Simulation summary

Calculations on TaNbB2 (P4/mmm) with PBEsol yield an elastic tensor component C13 of 88.50 GPa, an elastic tensor component C33 of 602.8 GPa, an elastic tensor component C44 of 129.7 GPa, an isotropic Poisson ratio (VRH) of 0.231, a polycrystalline longitudinal elastic wave velocity vl of 6.872 km s⁻¹ and a speed of sound (shear waves, polycrystal) of 4.067 km s⁻¹.
Calculations on the Ti-Ta-W compound TiTaW2 (P4mm, No. 99) with PBEsol yield an elastic tensor component C13 of 164.9 GPa, an elastic tensor component C33 of 293.5 GPa, an elastic tensor component C44 of 74.20 GPa, a Drude plasma energy ħω_p averaged over directions of 6.751 eV, a Drude ħω_p (ab-plane component) of 7.126 eV and a c-axis unscreened plasma energy of 5.931 eV.
Calculations on In2GaP3 (indium gallium phosphide) (I-4m2, No. 119) with PBEsol yield an elastic tensor component C13 of 55.22 GPa, an elastic tensor component C33 of 105.9 GPa, an elastic tensor component C44 of 48.12 GPa, an isotropic Poisson ratio (VRH) of 0.279, a HV (empirical estimate) of 5.595 GPa and a polycrystalline longitudinal elastic wave velocity vl of 5.121 km s⁻¹.
Measurements on BN (F-43m) find a Poisson's ratio of 0.12 (single crystal, dense-aggregate value from single-crystal elastic constants). Measurements on BN (wurtzite, P63mc) at ambient pressure find a longitudinal speed of sound of 16000 m/s (orientational average, inelastic X-ray scattering) and a transverse speed of sound of 11450 m/s (orientational average, inelastic X-ray scattering). With PBEsol, we obtain for w-BN (P63mc) (at 10 GPa) an elastic tensor component C13 of 78.26 GPa, an elastic tensor component C33 of 1127 GPa, an elastic tensor component C44 of 343.8 GPa, an isotropic Poisson ratio (VRH) of 0.136, a polycrystalline longitudinal elastic wave velocity vl of 16.37 km s⁻¹ and a speed of sound (shear waves, polycrystal) of 10.63 km s⁻¹.
Calculations on HgMgS2 (mercury magnesium sulfide) (R3m, No. 160) with PBEsol yield an elastic tensor component C13 of 40.97 GPa, an elastic tensor component C33 of 87.08 GPa, an elastic tensor component C44 of 14.22 GPa, an isotropic Poisson ratio (VRH) of 0.371, a polycrystalline longitudinal elastic wave velocity vl of 4.012 km s⁻¹ and a speed of sound (shear waves, polycrystal) of 1.815 km s⁻¹.
With PBEsol, we obtain for Ga2AlN3 (gallium aluminum nitride) (P3m1, No. 156) (+1% isotropic strain within the (0001) plane) an elastic tensor component C13 of 79.12 GPa, an elastic tensor component C33 of 387.9 GPa, an elastic tensor component C44 of 95.25 GPa, an E(ε) − E(0) of 2.849 meV per atom, an average in-plane stress (tensile positive) of 4.329 GPa and an isotropic Poisson ratio (VRH) of 0.250.
Calculations on ZrTaN2 (zirconium tantalum nitride) (P-6m2, No. 187) with PBEsol yield an elastic tensor component C13 of 173.1 GPa, an elastic tensor component C33 of 590.2 GPa, an elastic tensor component C44 of 148.6 GPa, a Drude plasma energy ħω_p averaged over directions of 4.503 eV, a Drude ħω_p (ab-plane component) of 3.668 eV and a c-axis unscreened plasma energy of 5.824 eV.
Measurements on TiHfCN (alloy, Fm-3m) find a Poisson's ratio of 0.21 (sound velocity). Calculations on TiHfCN (P4/mmm, No. 123) with r²SCAN yield an elastic tensor component C13 of 113.5 GPa, an elastic tensor component C33 of 536.5 GPa, an elastic tensor component C44 of 184.9 GPa, an isotropic Poisson ratio (VRH) of 0.199, a polycrystalline longitudinal elastic wave velocity vl of 7.519 km s⁻¹ and a speed of sound (shear waves, polycrystal) of 4.608 km s⁻¹.
Calculations on the Ti-Ru-Cu compound Ti2RuCu (P4/mmm, No. 123) with PBEsol yield an elastic tensor component C13 of 145.2 GPa, an elastic tensor component C33 of 218.1 GPa, an elastic tensor component C44 of 70.30 GPa, a Drude plasma energy ħω_p averaged over directions of 4.305 eV, a Drude ħω_p (ab-plane component) of 4.172 eV and a c-axis unscreened plasma energy of 4.558 eV.
Calculations on WNbC (R3m) with PBEsol yield an elastic tensor component C13 of 191.4 GPa, an elastic tensor component C33 of 488.4 GPa, an elastic tensor component C44 of 32.66 GPa, a Drude plasma energy ħω_p averaged over directions of 5.864 eV, a Drude ħω_p (ab-plane component) of 5.989 eV and a c-axis unscreened plasma energy of 5.607 eV.
With PBEsol, we obtain for InCu2Sb (indium copper antimonide) (P-6m2, No. 187) an elastic tensor component C13 of 56.56 GPa, an elastic tensor component C33 of 166.5 GPa, an elastic tensor component C44 of 50.53 GPa, a Drude plasma energy ħω_p averaged over directions of 6.936 eV, a Drude ħω_p (ab-plane component) of 7.399 eV and a c-axis unscreened plasma energy of 5.903 eV.
With r²SCAN, we obtain for breithauptite (NiSb) (P63/mmc) an elastic tensor component C13 of 80.87 GPa, an elastic tensor component C33 of 196.6 GPa, an elastic tensor component C44 of 68.35 GPa, a Drude plasma energy ħω_p averaged over directions of 6.417 eV, a Drude ħω_p (ab-plane component) of 6.573 eV and a c-axis unscreened plasma energy of 6.094 eV.